The electron affinity of hydrogen (H) is 0.75 eV.

The electron affinity of helium (He) is not positive, as its atom forms no stable anion.